Within HSEsol, Ag5SiO4 (Pnnm) is found to have a calculated minimum vertical gap between the valence and conduction bands of 1.82 eV, a calculated band gap including spin-orbit coupling of 1.59 eV, a calculated density of 7.60 g cm⁻³ and an energy above the convex hull of competing phases of 14 meV/atom.

Within r²SCAN, trigonal Ge2 O7 Pb2 Tl2 (No. 164) is found to have an energy above the convex hull of 17 meV/atom, a cohesive energy of the solid of 4.31 eV atom⁻¹, a calculated density of 7.57 g cm⁻³ and an energy of formation including the spin-orbit interaction of -1.366 eV atom⁻¹.

A S atom occupying an O lattice site in β-B₂O₃ (No. 36) (site at 0 0.25 0.93, multiplicity 4, Wyckoff letter a) was studied in r²SCAN with HSE06 band edges, where its number of unpaired electrons (q = +1) equals 1, its number of unpaired electrons (q = 0) equals 0.00, its number of unpaired electrons (q = -2) equals 0.00, its number of unpaired electrons (q = -3) equals 1 and its number of unpaired electrons (q = -4) equals 0.00.

monoclinic Al1 Ga1 In3 Sb5 (No. 8) was studied in PBEsol, where its volume per atom equals 32.2 Å³/atom.

C40 NbSi2 (P6222) was studied in r²SCAN, where its heat of formation equals -0.54 eV atom⁻¹. Measurements on it find a formation enthalpy of -138 kJ/mol, or -0.477 eV/atom (298 K).

Within r²SCAN, tetragonal Au1 Ba2 Co1 N1 (No. 123) is found to have a shear modulus G of 29.2 GPa, an elastic modulus (E) of 75.4 GPa, a Poisson's ratio of 0.29, a calculated density of 7.59 g cm⁻³, a modulus of hydrostatic compression of 58.7 GPa and a universal anisotropy index A^U of 1.9.

Pd₂B(010)/Ti₃AlC(100) was studied in r²SCAN+rVV10, where its work of separation equals 3.58 J/m², its minimum interfacial distance equals 2.17 angstrom and its contact potential difference Φ(Pd₂B) − Φ(Ti₃AlC) equals 0.770 eV.

Within r²SCAN+rVV10, BaDyCuTe3 (Cmcm) (remark: 4f levels left out) is found to have an energy above the convex hull of 0.0 meV/atom, a calculated density of 6.72 g cm⁻³ and an energy of formation including the spin-orbit interaction of -1.465 eV atom⁻¹.

Y2O3 (P21/m) was studied in r²SCAN + SOC, where its spin-orbit-induced spin splitting in the valence band equals 0.00 meV, its linear-in-k valence-band spin-splitting parameter equals 0.00 eV Å, its conduction band spin-splitting energy equals 0.00 meV and its conduction band spin splitting parameter αc equals 0.00 eV Å.

BaCaNi (P21/m) (-2% uniaxial strain along [100]) was studied in r²SCAN+rVV10, where its energy difference ΔE with respect to the unstrained lattice equals 0.671 meV/atom and its uniaxial stress σ (positive in tension) equals -0.309 GPa.

Within r²SCAN, tetragonal La1 Sc1 Y6 (No. 123) is found to have an elastic tensor component C11 of 51.3 GPa, an elastic tensor component C12 of 25.8 GPa, an elastic tensor component C13 of 31.1 GPa, an elastic tensor component C33 of 55.8 GPa, an elastic tensor component C44 of 37.5 GPa and an elastic tensor component C66 of 32.5 GPa.

Within r²SCAN, the (001) surface of SrRuO3 (P21/m) (ending in O over RuO) is found to have a site-projected magnetic moment of the outermost Ru atoms of 0.93 μ_B and a site-projected magnetic moment of the outermost O atoms of 0.09 μ_B.

monoclinic F5 Mn1 V1 (No. 15) was studied in r²SCAN+U, where its shear modulus G equals 32.5 GPa, its elastic modulus (E) equals 86.7 GPa, its Poisson's ratio equals 0.33, its calculated density equals 3.59 g cm⁻³, its modulus of hydrostatic compression equals 86.8 GPa and its universal anisotropy index A^U equals 4.1.

Within r²SCAN, La8MgCu2 (C2/m) is found to have a ρλ along the worst axis of 26.5 ×10⁻¹⁶ Ω m².

Within PBEsol, cubic V3 Zr1 (No. 225) is found to have a volume per atom of 15.0 Å³/atom.

Within r²SCAN, tetragonal N1 Ni1 P1 U1 (No. 129) is found to have a net magnetic moment μ of 0.00 μB per atom.

Within MS2, cubic ordered Cs₀.₂₅K₀.₇₅Au (No. 229) is found to have a heat of formation of -0.04 eV atom⁻¹.

ThCr2Si2 (I4/mmm) was studied in r²SCAN, where its net magnetic moment μ equals 0.00 μB per atom.

tetragonal Ce2 Os1 Pt3 Si4 (No. 115) was studied in r²SCAN, where its volume per atom equals 17.5 Å³/atom.

A N atom occupying a S lattice site in orthorhombic Cu1 K1 S1 (No. 62) was studied in r²SCAN+rVV10 with HSE06 band edges, where its ZPL (h⁺ capture at q = -1) equals 1.89 eV, its reorganization energy for hole capture by the q = -1 defect equals 0.34 eV, its average vibrational quantum for hole capture by a center of charge -1 equals 28 meV, its lower-bound Huang-Rhys factor for capture of a hole by the defect with charge -1 equals 12.4, its classical energy barrier for hole capture by multiphonon emission at charge -1 equals 1.75 eV and its emission peak energy for radiative hole capture in charge state -1 equals 1.55 eV.

YMg4Ni (Pmma) was studied in r²SCAN, where its number of 4d electrons per yttrium atom in filled states equals 2.6, its centre of gravity of the occupied Y 4d states with respect to the Fermi energy equals -1.35 eV, its number of 3d electrons per nickel atom in filled states equals 9.1 and its centre of gravity of the occupied Ni 3d states with respect to the Fermi energy equals -1.65 eV.

Within r²SCAN, tetragonal O7 Rh2 Sr3 (No. 139) is found to have a degree of transport spin polarisation of -58 %.

YO(NO3) (Pcca) was studied in r²SCAN+rVV10, where its elastic tensor component C44 equals 28.3 GPa, its elastic tensor component C55 equals 52.3 GPa and its elastic tensor component C66 equals 43.8 GPa.

monoclinic K5 O6 Pu1 (No. 12) was studied in r²SCAN+U, where its energy above the convex hull equals 0.0 meV/atom and its calculated density equals 4.16 g cm⁻³.

Within MS0, Ag3Sb (Pmmn) (+0.75% biaxial strain in the (010) plane) is found to have a volume per atom of 19.0 Å³/atom. Measurements on unstrained Ag3Sb (Pmmn) find a volume of 19.03 Å³/atom (diffraction).

orthorhombic Ba1 O3 (No. 41) was studied in r²SCAN, where its heat of formation equals -1.47 eV atom⁻¹.

Within r²SCAN+U, monoclinic Ba1 Fe4 Lu1 O7 (No. 4) is found to have a net magnetic moment μ of 0.08 μB per atom.

Within r²SCAN, tetragonal Ag2 Ga1 Ge1 Sr1 (No. 107) is found to have an average Sr Bader charge of 1.41 e, an average Ag Bader charge of -0.38 e, an average Ga Bader charge of -0.09 e and an average Ge Bader charge of -0.56 e.

tetragonal Cd2 Ga1 Li1 Se4 (No. 82) was studied in r²SCAN+rVV10, where its elastic tensor component C11 equals 61.9 GPa, its elastic tensor component C12 equals 42.3 GPa, its elastic tensor component C13 equals 39.4 GPa, its elastic tensor component C33 equals 59.6 GPa, its elastic tensor component C44 equals 22.8 GPa and its elastic tensor component C66 equals 26.9 GPa.

Within r²SCAN+rVV10, Sr4N2Cl5 (Immm) is found to have an E(VB) − E(VB−1) in the spin channel of the valence-band maximum of 0.61 eV.

Within HSE06, cubic Al1 Br6 Ca1 (No. 225) (remark: doubtful: it includes the strain energy of another functional's geometry) is found to have a heat of formation of -1.21 eV atom⁻¹.

gahnite (ZnAl₂O₄) was studied in r²SCAN, where its bulk modulus K equals 213 GPa. Experiment gives ZnAl2O4 (Fd-3m) a bulk modulus of 201.7 GPa.